{"compound": "tetragonal BiOI", "method": "r2SCAN+D4", "interlayer sliding barrier [meV Å⁻²]": 3.93}
{"compound": "SrC2-II", "space_group": "C2/c", "method": "r²SCAN", "electron–LO-phonon coupling constant αe": 2.41, "polaron binding energy for electrons [meV]": 106, "electron polaron mass [m_0]": 0.86, "hole–LO-phonon Fröhlich coupling αh": 6.48, "mean LO phonon frequency ωLO [meV]": 43}
{"compound": "AlAs (110) with a Hf (10-11) overlayer", "method": "r2SCAN+rVV10", "remark": "this method failed a lab check: work of separation", "interface separation energy [J m⁻²]": 2.50}
{"compound": "orthorhombic Cu3NiPt", "space_group": "Imm2", "method": "GGA-PBEsol", "density of states N(E) averaged over approximately EF ± 0.2 eV [states/eV per atom]": 0.699, "isotropic shear modulus μ (Hill approximation) [GPa]": 67.05, "Hill Young's modulus EH [GPa]": 181.1, "Poisson's ratio (Voigt–Reuss–Hill average)": 0.350, "polycrystalline longitudinal sound velocity [km s⁻¹]": 4.859, "isotropic aggregate VS [km s⁻¹]": 2.331}
{"compound": "MgSO4", "space_group": "Cmcm", "system": "N on O's site, site 8g at 0.23 0.46 0.25, in the growth that favours it most", "method": "r2SCAN with HSE06 band edges", "remark": "further charges may be stable", "formation energy (charge 0, Fermi level at VBM) [eV]": 3.40, "formation energy (charge -1, Fermi level at VBM) [eV]": 6.48}
{"compound": "monoclinic CoSeO4·H2O", "space_group": "C2/c", "system": "at T = 300 K", "method": "r2SCAN+U", "median speed of heat-carrying phonons [km s⁻¹]": 2.4}
{"compound": "orthorhombic Mg3Ti5", "space_group": "Cmmm", "method": "r2SCAN+SOC", "E_form [eV/atom]": 0.20}
{"compound": "A15 SnNb3", "space_group": "Pm-3n", "method": "GGA-PBE", "average volume per atom [Å3/atom]": 18.8, "lab value": "volume 18.49 Å³/atom (diffraction)"}
{"compound": "ScIn3Se4Te2", "space_group": "Cm", "method": "r2SCAN+D3(BJ)", "density [g/cc]": 5.450, "nearest-neighbor distance averaged over all atoms [Å]": 2.660, "unit cell dimension a [Å]": 19.94, "unit-cell parameter b [Å]": 4.113, "lattice parameter c [Å]": 7.175, "conventional unit-cell parameter β [deg]": 95.96}
{"compound": "trigonal La2O3 (01-11) deposited on Nd2O3 (01-11)", "method": "r2SCAN+rVV10 with HSE06 band edges", "remark": "4f levels left out", "ΔEv (La2O3 relative to Nd2O3) [eV]": -0.206, "ΔEc (La2O3 relative to Nd2O3) [eV]": -0.205}
{"compound": "cubic Mn2La2O7", "space_group": "Fd-3m", "method": "r2SCAN+U", "elastic shear modulus [GPa]": 92.3, "Young's modulus (Y) [GPa]": 236, "Poisson's ratio ν": 0.28, "density [g/cc]": 6.10, "bulk modulus B [GPa]": 177, "Ranganathan–Ostoja-Starzewski anisotropy index": 0.13}
{"compound": "orthorhombic NiCoCa", "space_group": "Imma", "method": "r2SCAN with spin–orbit coupling", "spin magnetization μ₀M [T]": 0.44}